NbPd23Sr8O32 (Imm2, No. 44), (011)-oriented surface by DFT (r2SCAN) → γ_surf 1.41 J/m^2
Hf3CdC2 (P63/mmc) by DFT (r2SCAN) → ρ 11.74 g/cc, average nearest-neighbor distance ⟨d_NN⟩ 2.402 Å, lattice parameter along the a axis 3.288 Å, cell length c 20.30 Å, mean Cd-site bond distance (CN = 12) 3.225 Å
SmNi2P2 (Fmmm), +2% biaxial strain in the (001) plane by DFT (PBEsol) → lattice parameter along the a axis 5.578 Å, b 5.585 Å, cell length c 9.239 Å, ρ 7.608 g/cc, average nearest-neighbor distance ⟨d_NN⟩ 2.426 Å, shortest bond length from Ni to its first coordination sphere 2.276 Å
ZrSnSe4 (Pmn21), sheet, 3 layers by DFT (r2SCAN) → near-Fermi-level density of states (DOS, window half-width ≈ 0.2 eV) 0.186 states/eV per atom
CoSCl (C2/m, No. 12) by rVV10 → calculated electronic band gap 0.53 eV
VInCaCl6 (P312, No. 149) by r2SCAN+U+rVV10 → local magnetic moment on V 1.76 Bohr magnetons
CeTl4S4 (C2/m, No. 12) by hybrid DFT (HSE06) → calculated electronic band gap 1.43 eV
ZnAuCu2Mg2Sc2 (P-4m2, No. 115) by DFT (r2SCAN) → lightness in the CIE L*a*b* color space 74, a* coordinate in CIELAB color space 8, colour coordinate b* 11, C* (CIELAB color) 13
yttrium tantalate (I4_1md, No. 109), (110)-oriented surface, 4.9 Å film by MGGAC → calculated smallest direct gap 5.247 eV [experiment: bulk YTaO4 (C2/c): band gap 5.0 eV (transmittance)]
Li5PS (P4/mmm, No. 123) by hybrid DFT (HSE06) → average volume per atom 13.9 Å³/atom
Zn2NbTi2 (P-1, No. 2) by DFT (r2SCAN) → lightness in the CIE L*a*b* color space 79, a* coordinate in CIELAB color space 0.00, colour coordinate b* 1, C* (CIELAB color) 1
BiAsO3 (P2_1/c, No. 14) by DFT (r2SCAN) → avg. Bader vol. (Bi) 20.0 Å^3, avg. Bader vol. (As) 15.4 Å^3, avg. Bader vol. (O) 15.0 Å^3
RhMgDy4 (F-43m, No. 216) by DFT (r2SCAN) → density of states at the Fermi level 0.88 per eV per atom
AgZr3 (Imm2, No. 44) by DFT (r2SCAN) → density of states at the Fermi level 1.04 per eV per atom
HfAg2BaSe4 (I222, No. 23), (001)-oriented surface, 8.5 Å film by DFT (r2SCAN) → E_vac − E_CBM 3.69 eV
VOBrCl (C2) by r2SCAN+U+rVV10 → density of states effective mass of holes 7.4 mₑ, effective density of states for holes at T = 300 K 5e+20 per cm³, VB1–VB2 splitting in the spin channel of the VBM 0.00 eV